Calculated properties

Crystal  Space group  Case  expt.  Functional  Remark  Highest optical phonon frequency at Γ [cm-1]
SrGdZn2Ga2  P-3m1  -  -  PBEsol  without LO-TO splitting  205
Mn2FeNi2CoAl2  P-4m2  -  -  PET-OMat-S (machine-learned potential)  without LO-TO splitting  349
Sc5Al3N8  Pmmm  -  -  PBEsol  without LO-TO splitting  741
Cu2InGaTe4  I-42m  +0.5% biaxial strain in the (001) plane  -  r2SCAN  without LO-TO splitting  212
GaMoO4F  P4/nmm  P = 4 GPa  -  HSE06  without LO-TO splitting  1047
RuTi4Al5  P4/mmm  -  -  PBEsol  without LO-TO splitting  341
Ba2CoZnN  P4/mmm  -  -  PBEsol  without LO-TO splitting  797
Mg2Y3Sn  P-3m1  -  -  PBEsol  without LO-TO splitting  235
clinopyroxene-type LiVO3  -  -  -  r2SCAN  has imaginary modes; without LO-TO splitting  1007
B1 CaTe  -  -  -  r2SCAN+rVV10  without LO-TO splitting  163
SmRh4B4  P42/nmc  -  -  r2SCAN  without LO-TO splitting  735
YGaAl2N4  Pmm2  +1.2% uniaxial deformation along [010]  -  HSE06  without LO-TO splitting  732
cubic GaSb  -  -  highest zone-centre phonon = 226 cm⁻¹ (by Raman scattering, on a bulk sample)  r2SCAN  without LO-TO splitting  223
In2B3As2Sb3  R3m  -  -  SevenNet-0 (machine-learned potential)  without LO-TO splitting  604
TaGe2  P6222  P = 15 GPa  -  PBEsol  without LO-TO splitting  282
Ba2Sc2O5  Pnma  -  -  r2SCAN  without LO-TO splitting  720
B2 TiRu  Pm-3m  -  -  PBEsol  without LO-TO splitting  230
Ca4Au2AsP  P2/m  -  -  r2SCAN  without LO-TO splitting  265
YInF6  Fm-3m  -  -  PBEsol  without LO-TO splitting  607
BeO  P42/mnm  -2% uniaxial strain along [110]  unstrained BeO (bromellite, P63mc): highest zone-centre phonon = 1097 cm⁻¹ (Raman)  HSE06  without LO-TO splitting  1005
Ba3Ag2Te4  C2/m  -  -  r2SCAN+rVV10  without LO-TO splitting  129
Lu10PN  P2/m  -  -  PBEsol  without LO-TO splitting  427
AuInSn  P63mc  -  -  PET-OMat-S (machine-learned potential)  without LO-TO splitting  116
Ba4Ta2WO12  R3m  -  -  r2SCAN  without LO-TO splitting  880